With r²SCAN, we obtain for CrReTa2 [Fm-3m, No. 225] a shear modulus of elasticity of 100 GPa and a Young's modulus of 264 GPa.
With r2SCAN with HSE06's shift, we obtain for a-SiCN (atomic ratio Si:C:N = 39:43:18, mass density 2.708 g cm⁻³) (remark: a learned potential made the glass; this method failed a lab check: refractive index) a refractive index (633 nm) of 2.683.
Calculations on LaMg5Ru2 [P42/ncm] with r²SCAN yield a plasma frequency ωp of 2.08 eV, a root mean square (RMS) electron velocity on the Fermi surface of 2.91 ×10⁵ m/s, a resistivity–mean free path product (ρλ) of 34.9 ×10⁻¹⁶ Ω m², a minimum plasma frequency of 1.97 eV, a maximum plasma energy ħω_p of 2.14 eV and a product of bulk resistivity and mean free path (ρ0λ) along the optimal axis of 34.0 ×10⁻¹⁶ Ω m².
Calculations on Br4GdH2Sc [P-6m2, No. 187] with r2SCAN+rVV10 yield a me* in the ab plane of 8.5 mₑ and an effective electron mass in the c direction of 11 mₑ.
With EAM (force field), we obtain for FeNiPt2 [P4/mmm, No. 123] (+0.5% (001) biaxial strain) a lowest optical phonon frequency at Γ (imaginary shown as negative) of 101.7 cm-1.
Calculations on a bismuth substitutional on lead (site 2 of 4) in Pb4S7Sn3 [R3m, No. 160] (dopant: Bi, 6.25%) with PBEsol yield a cell parameter a of 4.111 Å, a lattice parameter c of 71.17 Å, a mean dopant-site bond length (CN = 6) of 2.853 Å and an atomic volume change ΔΩ/Ω0 of 0.063 %.
With r2SCAN + spin-orbit coupling, we obtain for IrNi2Pt2Rh2 [C2/m, No. 12] an anisotropy constant K of 6.60 MJ/m³, an E_MCA of 0.78 meV per magnetic atom, an anisotropy field Ba of 33 T, a hardness parameter κ of 5.68, a BH_max limit of 51 kJ/m³ and a total spin magnetisation (μ₀M_spin) of 0.51 T.
With r²SCAN, we obtain for MoTa2V [P4/mmm, No. 123] an average DOS within approximately ±0.2 eV of the Fermi level of 1.198 states/eV per atom, a mean Fermi velocity ⟨vF⟩ of 4.677 10⁵ m/s, a polarization-averaged intraband plasma energy of 7.407 eV, an intraband plasma frequency ωp (E ∥ ab) of 7.411 eV, a c-axis unscreened plasma energy of 7.398 eV and a mean ρ0 × λ over crystal directions of 5.192 10⁻¹⁶ Ω m².
Calculations on Ta4W5 [P-3m1] with r²SCAN yield an imaginary part of the interband dielectric function at 0.5 eV of 50, an imaginary part of the interband dielectric function at 0.75 eV of 30, an imaginary part of the interband dielectric function at 1 eV of 27, an imaginary part of the interband dielectric function at 1.25 eV of 25, an imaginary part of the interband dielectric function at 1.5 eV of 23 and an imaginary part of the interband dielectric function at 2 eV of 22.
With HSE06, we obtain for a tin substitutional on silicon in a-SiNO (atomic ratio Si:N:O = 36.4:18.2:45.5) (average over sites) (remark: this method missed its lab check in oxides; a learned potential made the glass; HSE06 spreads holes too much in silica; often inside a band) an Et − EV, vertical transition -1 → -2 of 5.29 eV and an EC − Et, vertical transition -1 → -2 of 0.17 eV.
With PBE, we obtain for gallium chloride [C2/m, No. 12] a formation energy of -1.16 eV atom⁻¹. When it is measured, the formation enthalpy is -525 kJ/mol, or -1.36 eV/atom (298 K, thermochemical tables).
Calculations on Y2AgZn2 [C2/m] with r²SCAN yield a resistivity × MFP, worst axis of 33.8 ×10⁻¹⁶ Ω m².
With r2SCAN + spin-orbit coupling, we obtain for n-type conduction in S2Sb2Se [C2/m, No. 12] (remark: The undoped crystal's own electrons and holes change the coefficient by 10 μV/K or more up to 10¹⁸ per cm³ at 900 K, and the second set's often at heavier doping and lower temperature too. Those values hang on the gap, and on giving electrons and holes the same relaxation time. r2SCAN usually makes a gap too narrow. HSE06 gives these bands a gap of 1.36 eV) a thermopower at 300 K for a doping level of 1e+18 cm⁻³ of -481 μV/K, a thermopower at 300 K for a doping level of 1e+19 cm⁻³ of -290 μV/K, a thermopower at 300 K for a doping level of 1e+20 cm⁻³ of -129 μV/K and a thermopower at 300 K for a doping level of 1e+21 cm⁻³ of -17 μV/K.
With r²SCAN, we obtain for V5Mn6Al [Immm] a resistivity × MFP, worst axis of 21.1 ×10⁻¹⁶ Ω m² and a spin polarization P of the electric current of 89 %.
With r2SCAN+SOC, we obtain for the (110) surface of MgPtIn [F-43m] (13.4 Å film) an average DOS within approximately ±0.2 eV of the Fermi level of 0.489 states/eV per atom.
Calculations on hole transport in caesium tetrachloroaurate [C2/c, No. 15] with r2SCAN + spin-orbit coupling yield a thermopower at 900 K for a doping level of 1e+18 cm⁻³ of 810 μV/K, a thermopower at 900 K for a doping level of 1e+19 cm⁻³ of 611 μV/K, a thermopower at 900 K for a doping level of 1e+20 cm⁻³ of 413 μV/K and a thermopower at 900 K for a doping level of 1e+21 cm⁻³ of 214 μV/K.
With HSE06, we obtain for Mg migration by the interstitial mechanism in GaN (wurtzite, charge +2) (remark: this method missed its lab check) a 3D migration barrier of 2.13 eV.
Calculations on Al2Po4Sr [Cccm, No. 66] with r2SCAN+rVV10 yield a nearest-neighbour Al–Po distance of 2.72 Å and a nearest-neighbour Sr–Po distance of 3.55 Å.
Calculations on the As2HfO8Sr(101) surface [C2/m, No. 12] (top layer 2 O, then 2 O and As, from the bulk band edges) with HSE06 yield a CBM depth below vacuum of 2.82 eV.
Calculations on a film of P4/mbm Mo3B2(100) on Fdd2 Ba3P4(110) with r2SCAN+rVV10 (remark: this method failed a lab check: work of separation) yield a work of interfacial separation of 2.58 J m-2.
Calculations on the Bi3InS6(010) surface [P21/m, No. 11] (4.0 Å thin film) with PBEsol yield a surface ionization energy of 5.57 eV.
Calculations on C4Cs3F4O12Pb5PoRb [R3m, No. 160] with r²SCAN yield a ρ of 5.83 g/cm^3, a decomposition energy (negative if stable) of 14 meV/atom, an E_coh per atom of 4.69 eV atom⁻¹ and a total density of states (TDOS) at EF of 0.00 per eV per atom.
Calculations on bismuth selenide chloride [Pnma, No. 62] with r2SCAN+rVV10 yield a mh* along b of 1.0 mₑ, a hole effective mass along a of 7.3 mₑ and a hole effective mass along the c axis of 9.3 mₑ.
With PBEsol, we obtain for MgSeTe2Zn2 [P3m1, No. 156] a lowest optical phonon frequency at Γ (imaginary shown as negative) of 37.50 cm-1, an average κL at 300 K of 5.857 W m⁻¹ K⁻¹, a lattice contribution to the thermal conductivity normal to the c axis at 300 K of 6.119 W m⁻¹ K⁻¹, a lattice thermal conductivity κL along c at 300 K of 5.335 W m⁻¹ K⁻¹ and a mean κ_lat of the monoisotopic crystal at T = 300 K of 6.038 W m⁻¹ K⁻¹.
With r2SCAN+rVV10, we obtain for a film of Fm-3m AcH2(110) on Pmmn CuTe(001) a work of interfacial separation of 1.10 J m-2, a shortest interatomic distance across the interface of 3.09 Å and a ΔΦ (AcH2 relative to CuTe) of -2.76 eV.
With r²SCAN, we obtain for Rb3Lu(AsO4)2 [P-3m1] a me* in the ab plane of 0.42 mₑ and an effective electron mass in the c direction of 0.48 mₑ.
With r²SCAN, we obtain for Al4Li [I4/m, No. 87] a shear modulus of elasticity of 41 GPa and a Young's modulus of 103 GPa.
With r²SCAN, we obtain for AlAs3KNa5 [P21/c, No. 14] a formation energy of -0.59 eV atom⁻¹.
Calculations on CaHfZrIr2 [I-4m2] with r²SCAN yield an elastic stiffness C11 of 159 GPa, an elastic stiffness C12 of 116 GPa, an elastic stiffness C13 of 101 GPa, an elastic stiffness C33 of 199 GPa, an elastic stiffness C44 of 29.8 GPa and an elastic stiffness C66 of 54.3 GPa.
With BEEF-vdW, we obtain for Al4PtSn [P4/mmm, No. 123] a lowest optical phonon frequency at Γ (imaginary shown as negative) of 71.75 cm-1.
Calculations on CdPbSSe [R3m, No. 160] with PBEsol yield a lowest optical phonon frequency at Γ (imaginary shown as negative) of 64.82 cm-1.
Calculations on B6CaMn2 [Immm, No. 71] with r²SCAN yield a B–B nearest-neighbor distance of 1.75 Å, a nearest-neighbour Mn–B distance of 2.12 Å and a nearest-neighbour Ca–B distance of 2.83 Å.